BaIrPd2Ga4 (R-3m, No. 166) by DFT (r2SCAN) => Ba 5d PDOS at E_F (states/eV/Ba atom) 0.46, Ir 5d PDOS at E_F (states/eV/Ir atom) 0.60, Pd 4d PDOS at E_F (states/eV/Pd atom) 0.28, Ga 4s PDOS at E_F (states/eV/Ga atom) 0.082, Ga 4p PDOS at E_F (states/eV/Ga atom) 0.34
MnSnF6 (R-3, No. 148), (01-12)-oriented surface, outermost layer F, subsurface 2 F, from the bulk band edges by r2SCAN+U => surface ionization potential (IP) 8.14 eV
Zr2MnGe2 (C2/m, No. 12) by DFT (r2SCAN) => V_zz at the Mn nucleus -2.98 ×10²¹ V/m², Mn-site field-gradient asymmetry parameter 0.72, absolute value of eQV_zz/h at the manganese nucleus 23.7 MHz, highest nuclear quadrupole resonance frequency of manganese 6.58 MHz
C10H19N2O5P (P-1, No. 2) by hybrid DFT (HSE06) => calculated minimum direct energy gap 6.82 eV, calculated E_g (with SOC) 6.79 eV
La2RuAuC (P4/mmm) by DFT (r2SCAN) => rigidity modulus 37.9 GPa, Young's modulus (Y) 101 GPa, Poisson's ratio (μ) 0.34, density ρ 8.80 g/cm3, B 98.6 GPa, A^U 4.1
Sr2CrNpS6 (P21/c, No. 14) by DFT (r2SCAN) => net magnetization 0.25 T
C6N4 (P21/c) by rVV10 (remark: without LO-TO splitting) => top zone-centre optical mode 2253 cm-1
Pd2ZnIn (P4/mmm) by DFT (r2SCAN) => absolute value of eQV_zz/h at the zinc nucleus 2.97 MHz, highest nuclear quadrupole resonance frequency of zinc 0.891 MHz, V_zz at the In nucleus -0.70 ×10²¹ V/m², In-site field-gradient asymmetry parameter 0.00, absolute value of eQV_zz/h at the indium nucleus 13.1 MHz, highest nuclear quadrupole resonance frequency of indium 2.19 MHz
Pb6O4(BO3)(NO3) (Pmmn), (011) surface, ending in O over O, from the bulk band edges by r2SCAN+rVV10 => surface EA 3.51 eV
antifluorite Li2Te (Fm-3m, No. 225), -1% (001) biaxial strain by DFT (r2SCAN) (remark: without LO-TO splitting) => top zone-centre optical mode 310 cm-1
hexagonal BN, Be substitutional on B neighboring a B vacancy by PBE0 (remark: Be_B–v_B can rearrange into a lower defect) => transition level ε(−1/−2) measured from the VBM 3.50 eV
HfAuGa (P-6m2, No. 187) by HSE06 + spin-orbit coupling => intrinsic a-axis conductivity per unit relaxation time (σ_a/τ) at T = 300 K 130 ×10¹⁸ per Ω m s, intrinsic a-axis conductivity per unit relaxation time (σ_a/τ) at T = 600 K 130 ×10¹⁸ per Ω m s, intrinsic a-axis conductivity per unit relaxation time (σ_a/τ) at T = 900 K 130 ×10¹⁸ per Ω m s, conductivity-to-relaxation-time ratio (undoped, c direction, 300 K) 82 ×10¹⁸ per Ω m s, conductivity-to-relaxation-time ratio (undoped, c direction, 600 K) 83 ×10¹⁸ per Ω m s, conductivity-to-relaxation-time ratio (undoped, c direction, 900 K) 86 ×10¹⁸ per Ω m s
NiV4S8 (C2/m, No. 12) by DFT (r2SCAN) => B 65.3 GPa
Fm-3m LiF(100) on I-4 ZnAl2Se4(001), fit 2 by r2SCAN+rVV10 with HSE06 band edges => VBM of LiF relative to ZnAl2Se4 -5.36 eV, CBM of LiF relative to ZnAl2Se4 3.26 eV
BaSe2S (P-421m, No. 113) by Boltzmann equation in r2SCAN => off-diagonal fraction κ_OD/κ_L at 300 K (BTE, r2SCAN) 9.49 %, lattice thermal conductivity anisotropy ratio κ_max/κ_min at 300 K (BTE, r2SCAN) 1.14, 300 K lattice thermal conductivity (LTC) in the lowest-κ direction from r2SCAN Boltzmann transport calculations 0.98 W m-1 K-1, mean phonon Γ/ω at 300 K (r2SCAN BTE) 3.62 %, average κ_L at 300 K (BTE, r2SCAN) 1.08 W m-1 K-1
Ca5Ag4Au (P4/mmm) by DFT (r2SCAN) => unscreened Drude plasma frequency ħω_p 6.18 eV, lowest plasmon energy 10.26 eV, localized surface plasmon resonance quality factor −ε_1/ε_2 at 633 nm 1.1, opaque-surface solar absorptance α_sol 29 %, daylight transmission at 10 nm thickness 52 %, hyperbolic bandwidth 0.00 eV
LiSr2Si3 (Fddd, No. 70) by DFT (r2SCAN) => Re(ε) at 633 nm 10, imaginary dielectric function ε_2(633 nm) 9.5
TlInSe2 (R-3m, No. 166) by hybrid DFT (HSE06) => calculated minimum direct energy gap 1.09 eV; vs measured: TlInSe2 (TlSe type, I4/mcm): smallest direct gap = 1.36 eV (single crystal, forbidden direct transition, extrapolated to zero pressure, optical absorption)
Sr2ZnBi2 (Cmc21, No. 36) by r2SCAN+rVV10 => 44 component of the elastic stiffness tensor in Voigt notation 14.6 GPa, 55 component of the elastic stiffness tensor in Voigt notation 26.7 GPa, 66 component of the elastic stiffness tensor in Voigt notation 32.6 GPa
BaUSi2O8 (Cmcm, No. 63), holes in the valence band by HSE06 + spin-orbit coupling (remark: The holes are so heavy that they may hop rather than move in bands, which the calculation assumes) => S (600 K, doping 1e+18 cm⁻³) 789 uV/K, S (600 K, doping 1e+19 cm⁻³) 591 uV/K, S (600 K, doping 1e+20 cm⁻³) 392 uV/K, S (600 K, doping 1e+21 cm⁻³) 192 uV/K
K2B12H12 (Fm-3), electrons by r2SCAN + spin-orbit coupling => S (300 K, doping 1e+18 cm⁻³) -420 uV/K, S (300 K, doping 1e+19 cm⁻³) -228 uV/K, S (300 K, doping 1e+20 cm⁻³) -77 uV/K
Y3Ni6Zn5 (Immm) by DFT (r2SCAN) => unscreened Drude plasma frequency ħω_p 3.55 eV, smallest principal Drude plasma energy ħω_p 3.12 eV, lowest plasmon energy 13.54 eV, localized surface plasmon resonance quality factor −ε_1/ε_2 at 633 nm 0.30, opaque-surface solar absorptance α_sol 36 %, daylight transmission at 10 nm thickness 25 %
CaSiO3 (C2/c), (110) surface by DFT (r2SCAN) => surface ionization potential (IP) 6.39 eV
LaBr3(10-11)/PdSe2(001) interface by r2SCAN+rVV10 => ideal work of separation 0.235 J/m2, shortest nearest-neighbour distance across the interface 3.16 Å, interface dipole 0.249 eV
BaSr(SeO4)2 (R-3, No. 148), electrons as charge carriers by HSE06 + spin-orbit coupling => S (300 K, doping 1e+18 cm⁻³) -408 uV/K, S (300 K, doping 1e+19 cm⁻³) -217 uV/K, S (300 K, doping 1e+20 cm⁻³) -71 uV/K
AgAl5Te8 (C2) by r2SCAN+rVV10 => VBM-referenced center of mass of the occupied Te 5p partial DOS -2.67 eV
Cr3CN (Cmcm) by DFT (r2SCAN) => E_form -0.22 eV/atom
perovskite NdScO3 by r2SCAN shifted to the HSE06 gap => refractive index at 589 nm for light polarized along a 2.08, refractive index at 589 nm for light polarized along b 2.04, refractive index n in the crystallographic c direction at λ = 589 nm 2.09; vs measured: NdScO3 (Pnma): refractive index = 2.15 (film, ellipsometry at 400 nm)
ZrSiO4 (I41/amd, No. 141), Zr vacancy by r2SCAN with HSE06 band edges => transition level ε(−3/−4) measured from the VBM 2.40 eV, transition level ε(−3/−4) measured down from the CBM 4.05 eV
Fr2AgGaF6 (Fm-3m, No. 225) by r2SCAN+D3(BJ)-ATM => cell volume per atom 17.5 Å³ per atom
Rh3Sb (P63/mmc, No. 194) by DFT (r2SCAN) => density of states at the Fermi level with spin-orbit coupling 0.74 per eV per atom
Co2BeSi (Fm-3m) by DFT (r2SCAN) => net spin moment 0.00 μ_B/atom